Calculated properties

Compound & Space group & System & Theory & Remark & Result & experimental value \\
\hline
Cu2Al2TeS3 & #5 & H in an interstitial position & r²SCAN, against HSE06's band edges & - & defect's donor level, below the conduction-band bottom 1.45 eV; defect's deepest level, from the nearer band edge 1.19 eV; defect's acceptor level, above the valence-band top 1.19 eV; formation energy of interstitial H⁺ at the valence-band top 0.81 eV & - \\
Li3WF7 & #160 & - & r²SCAN+U & - & field gradient Vzz (Li) -0.179 ×10²¹ V/m²; field gradient's asymmetry (Li) 0.02; quadrupole coupling size (Li) 0.173 MHz; highest NQR line (Li) 0.086 MHz; field gradient Vzz (W) 18.4 ×10²¹ V/m²; field gradient's asymmetry (W) 0.00 & - \\
TiSiC2 & #160 & ε_biax = +2% in the (0001) plane, all other strains zero & rev-vdW-DF2 & - & computed smallest direct gap 1.131 eV & - \\
Zn4Ga3Al4 & #38 & - & r2SCAN & - & elastic constant (C44) 16.8 GPa; elastic constant (C55) 4.8 GPa; elastic constant (C66) 11.4 GPa & - \\
NbIrCu & #62 & - & r2SCAN & - & shear modulus 73 GPa; Young's modulus 199 GPa & - \\
amorphous As34Sb8Te58 & - & - & r²SCAN+rVV10 & a learned potential made the glass & harmonic heat capacity (100 K) 0.182 J/(g K); harmonic heat capacity (150 K) 0.204 J/(g K); harmonic heat capacity (200 K) 0.214 J/(g K); harmonic heat capacity (250 K) 0.219 J/(g K); harmonic heat capacity (300 K) 0.222 J/(g K); harmonic heat capacity (400 K) 0.224 J/(g K) & - \\
Fe2CoPdPt4 & #99 & - & r2SCAN & metallic, and in good metals electrons carry most of the heat & bulk over shear modulus 2.58; longitudinal sound speed 4.63 km/s; transverse sound speed 2.34 km/s; mean sound speed 2.63 km/s; Debye temperature 324 K; minimum lattice thermal conductivity 0.89 W/(m K) & - \\
ZnGa2GeN4 & I-42m & - & r2SCAN & - & vibrational free energy (50 K) 78 meV/atom; vibrational free energy (100 K) 77 meV/atom; vibrational free energy (200 K) 70 meV/atom; vibrational free energy (298 K) 56 meV/atom; vibrational free energy (600 K) -19 meV/atom; vibrational free energy (1000 K) -173 meV/atom & - \\
Y2AuCu3 & #99 & - & LDA & doubtful: it includes the strain energy of another functional's geometry & formation energy -0.32 eV/atom & - \\
SrPdAl4 & #51 & - & r2SCAN & - & interband ε2 (0.5 eV) 19; interband ε2 (0.75 eV) 20; interband ε2 (1 eV) 27; interband ε2 (1.25 eV) 32; interband ε2 (1.5 eV) 35; interband ε2 (2 eV) 28 & - \\
ZrNiSb & #62 & - & r2SCAN & - & absorption of a small sphere in water (400 to 700 nm) 14 μm²/μm³; absorption of a small sphere in water (700 to 1350 nm) 5.5 μm²/μm³ & - \\
EuMgNi2Ge2 & #164 & - & r2SCAN & - & magnetic moment 0.00 μB/atom & - \\
1T-platinum diselenide & #164 & applied [11-20]–[0001] shear of +0.75% & HSE06+D3(BJ) & doubtful: it relaxed to a cell whose proportions differ from the given one's by over 8%; without LO-TO splitting & highest zone-center phonon 241 cm-1 & - \\
Ag7Zn2Al3 & P2/m & - & r2SCAN & - & mean Bader charge (Ag) -0.38 e; mean Bader charge (Zn) 0.07 e; mean Bader charge (Al) 0.84 e & - \\
potassium thioantimonite (K3SbS3) & #198 & evaluated at temperature T = 300 K & r²SCAN+rVV10 & - & frequency below which heat is carried in 100 nm grains (50%) 29 cm-1; frequency below which heat is carried in 100 nm grains (90%) 96 cm-1 & - \\
WTaNbAl9 & Fmm2 & - & MACE-MPA-0 (machine-learned potential) & - & shear modulus (Hill average) 103.8 GPa; Young's modulus (Hill average) 255.9 GPa; Poisson's ratio (Hill average) 0.233; longitudinal speed of sound in a polycrystal 6.790 km/s; transverse speed of sound in a polycrystal 4.007 km/s; elastic Debye temperature 536.0 K & - \\
Ge2SiAs3 & C2/m & Te on As's site, site 4i at 0.34 0 0.95, in the growth that favours it most & r²SCAN+rVV10 with HSE06 band edges & further charges may be stable & formation energy with Fermi level in mid gap 0.79 eV & - \\
titanium tetrafluoride (TiF4) & #62 & - & r²SCAN+rVV10 & - & mean Bader basin volume (Ti) 6.6 Å³; mean Bader basin volume (F) 14.9 Å³ & - \\
La2Co2SnSi & #99 & - & MACE-MPA-0 (machine-learned potential) & - & lowest optical phonon at the zone centre (negative if imaginary) 73.81 cm⁻¹ & - \\
Na6Be8O11 & #2 & - & r2SCAN & - & bulk over shear modulus 1.92; longitudinal sound speed 7.11 km/s; transverse sound speed 3.94 km/s; mean sound speed 4.39 km/s; Debye temperature 601 K; minimum lattice thermal conductivity 1.8 W/(m K) & - \\
V4PdPt5 & P4/mmm & - & r2SCAN & metallic, and in good metals electrons carry most of the heat & bulk over shear modulus 1.94; longitudinal sound speed 4.99 km/s; transverse sound speed 2.76 km/s; mean sound speed 3.08 km/s; Debye temperature 377 K; minimum lattice thermal conductivity 0.99 W/(m K) & - \\
TlBa3US6 & #167 & - & r²SCAN+rVV10 & - & rms displacement along one axis at 298 K (Tl) 0.151 Å; rms displacement along one axis at 298 K (Ba) 0.108 Å; rms displacement along one axis at 298 K (U) 0.083 Å; rms displacement along one axis at 298 K (S) 0.111 Å & - \\
CsTl2NbS4 & #121 & - & r²SCAN+rVV10 & - & electrons per atom (filled shells, Cs 5p) 5.9; band centre from the valence band top (filled shells, Cs 5p) -7.40 eV; electrons per atom (filled shells, Tl 6s) 1.9; band centre from the valence band top (filled shells, Tl 6s) -3.74 eV; electrons per atom (filled shells, Tl 6p) 0.9; electrons per atom (filled shells, Nb 4d) 3.8 & - \\
CuAg3Bi2O6 & #7 & - & PBEsol & - & formation energy -0.61 eV/atom & - \\
antimony(III) telluride (Sb2Te3) & #109 & - & LDA & doubtful: it includes the strain energy of another functional's geometry & formation energy 0.13 eV/atom & Sb2Te3 (rhombohedral, R-3m): formation enthalpy = -56.5 kJ/mol (298 K) \\
TeAs2 & #164 & - & SCAN+rVV10 & - & formation energy 0.04 eV/atom & - \\
Ti4VS8 & #12 & - & r2SCAN & - & computed band gap 0.00 eV & - \\
Rb2Sc2UTe6 & C2/m & - & r²SCAN+rVV10 & - & largest spin moment within a sphere 2.16 μB & - \\
C11H11ClN2O2S & #2 & - & r²SCAN+rVV10 & - & electron density of states mass 9.4 m_e; effective density of conduction states at 300 K 7.3e+20 per cm³; distance to the next conduction band 0.02 eV; hole mass 4.1 m_e; hole density of states mass 7.4 m_e; effective density of valence states at 300 K 5e+20 per cm³ & - \\
Ba6Au5Sn & Immm & - & r2SCAN & - & mean Bader basin volume (Ba) 27.9 Å³; mean Bader basin volume (Au) 37.0 Å³; mean Bader basin volume (Sn) 42.8 Å³ & - \\
Heusler Cu2NiSn & - & - & MACE-MPA-0 (a learned potential that was trained on PBE), at its own relaxed structure and not DFT's & - & formation energy 0.04 eV/atom & Cu2NiSn (alloy, Fm-3m): formation enthalpy = -56.39 kJ/mol (298 K, tin solution drop calorimetry) \\
ordered VSe1.75S0.25 & #156 & ferromagnetic & LDA & - & magnetic moment 0.23 μB/atom & - \\